Calculated properties

r²SCAN run on CSi5 (space group C222), +4.5% biaxial strain in the (010) plane finished: cell parameter a = 5.288 Å, lattice constant b = 14.62 Å, lattice parameter c = 5.347 Å, calculated density = 2.449 g/cm³, mean NN distance = 2.143 Å, shortest center-to-vertex distance in the Si coordination polyhedron = 2.037 Å
GGA-PBEsol run on Co2NiAl5 (space group R-3m) finished: cell parameter a = 2.707 Å, lattice parameter c = 51.24 Å, calculated density = 4.773 g/cm³, mean NN distance = 2.542 Å, shortest center-to-vertex distance in the Co coordination polyhedron = 2.436 Å, largest Co–ligand distance in the first coordination shell = 2.707 Å
GGA-PBEsol run on ZnTe (zinc telluride) (space group F-43m) finished: cell parameter a = 6.070 Å [measured: a = 6.1 Å (cubic)]
HSE run on RuAgF6 (ruthenium silver fluoride) (space group R-3), -1.2% uniaxial deformation along [0001] finished: cell parameter a = 5.631 Å, lattice parameter c = 15.03 Å, calculated density = 3.899 g/cm³, mean NN distance = 1.938 Å, shortest center-to-vertex distance in the F coordination polyhedron = 1.863 Å, largest F–ligand distance in the first coordination shell = 1.863 Å
r2SCAN+D3(BJ) run on Au2N4TeSe (space group P1) finished: cell parameter a = 3.792 Å, lattice parameter c = 8.088 Å, calculated density = 5.671 g/cm³, mean NN distance = 1.794 Å
HSE run on FeSO4 (space group Pmn21) (remark: not the ground state) finished: cell parameter a = 6.018 Å, lattice constant b = 4.783 Å, lattice parameter c = 4.719 Å, calculated density = 3.714 g/cm³, mean NN distance = 1.570 Å, shortest nearest-neighbor distance = 1.447 Å [measured: FeSO4 (phase not stated): density 3.65 g/cm³]
GGA-PBEsol run on Pt-Fe compound PtFe15 (space group Pm-3m) finished: cell parameter a = 5.658 Å, calculated density = 9.470 g/cm³, mean NN distance = 2.421 Å, shortest center-to-vertex distance in the Pt coordination polyhedron = 2.507 Å, largest Pt–ligand distance in the first coordination shell = 2.829 Å
GGA-PBEsol run on full-Heusler MnCo2Sn, biaxial ε∥ = +1.5%, (111) plane finished: cell parameter a = 5.943 Å, calculated density = 9.228 g/cm³, mean NN distance = 2.527 Å, shortest center-to-vertex distance in the Co coordination polyhedron = 2.522 Å, largest Co–ligand distance in the first coordination shell = 2.590 Å, strain perpendicular to the (111) plane = -0.864 % [measured: unstrained MnCo2Sn (L2_1 Heusler, Fm-3m): a = 6 Å (bulk)]
PBE+D3 run on NaOsO3 (sodium osmium oxide) (space group Pnma) finished: cell parameter a = 5.388 Å, lattice constant b = 7.577 Å, lattice parameter c = 5.328 Å [measured: a = 5.338, b = 5.383, c = 7.582 Å (orthorhombic perovskite, single crystal, Pbnm setting, single-crystal XRD, on the paper's own axes)]
rVV10 run on SnGe3Te4 (space group P3m1) finished: cell parameter a = 8.241 Å, lattice parameter c = 4.539 Å, calculated density = 5.269 g/cm³, mean NN distance = 2.843 Å
vdW-DF-cx run on cubic NaClO3 finished: cell parameter a = 6.617 Å [measured: a = 6.576 Å (single crystal, 298.2 K, X-ray diffraction)]
HSE run on Ca4GeTe2S3 (space group C2), -1.6% uniaxial deformation along [100] finished: cell parameter a = 13.04 Å, lattice constant b = 6.072 Å, lattice parameter c = 9.300 Å, calculated density = 3.663 g/cm³, mean NN distance = 2.761 Å, shortest center-to-vertex distance in the S coordination polyhedron = 2.400 Å
BLYP run on CrB-type NbB finished: cell parameter a = 3.350 Å, lattice constant b = 8.863 Å, lattice parameter c = 3.191 Å [measured: a = 3.298, b = 8.724, c = 3.166 Å (diffraction, on the paper's own axes)]
BLYP run on Al (space group Fm-3m) finished: cell parameter a = 4.113 Å [measured: a = 4.05 Å]
HSE run on InAl2P3 (indium aluminum phosphide) (space group R3) finished: cell parameter a = 6.859 Å, lattice parameter c = 19.53 Å
r2SCAN+rVV10 run on LaCu2Sb2Se2O4 (space group I4/mmm), Li substituting for Cu, 1 in 8 finished: cell parameter a = 3.848 Å, lattice parameter c = 24.69 Å, mean distance between the dopant and its 8 nearest neighbours = 2.602 Å, lattice volume change on a per-atom basis = 0.103 %